PBE predicts that ordered Si0.25Ge0.75 (space group P3m1, #156) has a volume of 23 Å³ per atom.
HSE06+D3 gives BeIF (space group P21/c, #14) a volume of 22 Å³ per atom.
LDA gives ordered Sc0.5Al0.5N (space group P-4m2, #115) (+2% biaxial strain in the (001) plane) a volume of 12 Å³ per atom.
r2SCAN+rVV10 predicts that Tl2SnO3 (space group Pnma) has a volume of 17 Å³ per atom.
r2SCAN gives LuY3ZrIn3 (space group P-6c2, #188) a volume of 27 Å³ per atom.
r2SCAN+rVV10 gives GaSeBr (space group Pmn21) a volume of 27 Å³ per atom.
As measured, unstrained BP (F-43m) has a volume of 11.68 Å³/atom (diffraction). PBEsol predicts that zinc-blende BP (space group F-43m, #216) (+2.4% uniaxial strain along [111]) has a volume of 12 Å³ per atom.
HSE06+D3 gives LuI3 (space group R-3, #148) a volume of 38 Å³ per atom.